DFT results

When strontium molybdenum oxide (Sr4Mo3O10) [#139] is calculated with r2SCAN, the formation energy is -2.68 eV atom⁻¹.
We ran r2SCAN on CoPt5 intermetallic [#123] and found that its Co 3d orbital occupancy per atom is 7.6, its Pt 5d orbital occupancy per atom is 9.0 and its band center ε_5d − EF of occupied Pt states is -3.44 eV.
We ran r2SCAN on rhombohedral bismuth telluride [#166] and found that its volume is 36.5 Å^3/atom. In the lab, it shows a volume of 33.87 Å³/atom (diffraction).
When strontium niobium fluoride (SrNbF7) [#11] is calculated with r2SCAN, the magnitude of CQ(Nb) is 26.6 MHz and the Nb NQR frequency ν_NQR (highest line) is 4.41 MHz.
We ran r²SCAN+rVV10 on TlSe-type In0.5Ga0.5Se and found that its bare Drude plasma energy is 1.69 eV, its lowest bare plasma energy over all polarisations is 1.34 eV, its ħω of the lowest plasmon is 14.64 eV, its solar absorptance of an opaque sample is 68 %, its light transmittance τv of a 10 nm layer is 54 % and its hyperbolic bandwidth is 0.00 eV.
We ran r²SCAN with HSE06 band edges on the crystalline Pd3Pt–a-Al2O3 interface, with 7 interfacial O atoms per nm² (remark: a learned potential made the glass; doubtful) and found that its Schottky barrier height for holes is 1.574 eV.
We ran r²SCAN+rVV10 on a random alloy of CuGaS1.25Te0.75 [#122] and found that its heat of mixing is 51.1 meV atom⁻¹, its ΔH_mix/[x(1 − x)] is 0.436 eV per shared site, its density ρ is 5.24 g/cc and its excess volume relative to Vegard's law is 0.0 %.
We ran r2SCAN on a self-trapped hole in strontium zirconium oxide (Sr2ZrO4) [#55] and found that its EST is 0.61 eV, its trap level above the valence band edge is 1.76 eV, its strain energy of the distorted lattice is 1.15 eV and its hopping energy barrier E_hop is 0.28 eV.
When copper cobalt phosphide (CuCoP) [#216] is calculated with HSE06, the volume is 12.1 Å^3/atom.
We ran r²SCAN+SOC on CaYAgSe2S [Cmcm] and found that its spin-orbit split-off energy is 0.19 eV, its spin splitting of the valence band is 0.00 meV, its valence-band linear Rashba/Dresselhaus spin-splitting coefficient is 0.00 eV Å, its conduction-band spin splitting is 0.00 meV and its CB spin-splitting coefficient α is 0.00 eV Å.
We ran HSE06 on francium manganese fluoride (FrMn2F6) [#227] and found that its calculated electronic band gap is 0.00 eV.
We ran r²SCAN+rVV10 on calcium tin oxide (CaSn2O3) [#62] (at 600 kelvin) and found that its wavenumber below which modes carry 50% of the heat in a polycrystal with 100 nm grains is 44 cm-1 and its wavenumber below which modes carry 90% of the heat in a polycrystal with 100 nm grains is 247 cm-1.
When Zr3Ir intermetallic [#121] is calculated with r2SCAN, the calculated electronic band gap is 0.00 eV. Experiment gives it a band gap of 0 eV (a metal, no gap).
We ran r²SCAN+rVV10 on InSnSiN3 [#9] and found that its calculated Eg^dir is 0.79 eV.
We ran r²SCAN+rVV10 on Ag2Al2Te3S [#5] and found that its elastic tensor component C44 is 21.7 GPa, its elastic tensor component C55 is 15.0 GPa, its elastic tensor component C66 is 26.8 GPa, its elastic tensor component C15 is -8.7 GPa, its elastic tensor component C25 is 1.9 GPa and its elastic tensor component C35 is 3.3 GPa.
We ran r²SCAN+rVV10 on lanthanum cobalt indium telluride (LaCoIn2Te) [#123] and found that its EFG tensor eigenvalue Vzz for Te is -7.38 ×10²¹ V/m² and its Te-site field-gradient asymmetry parameter is 0.00.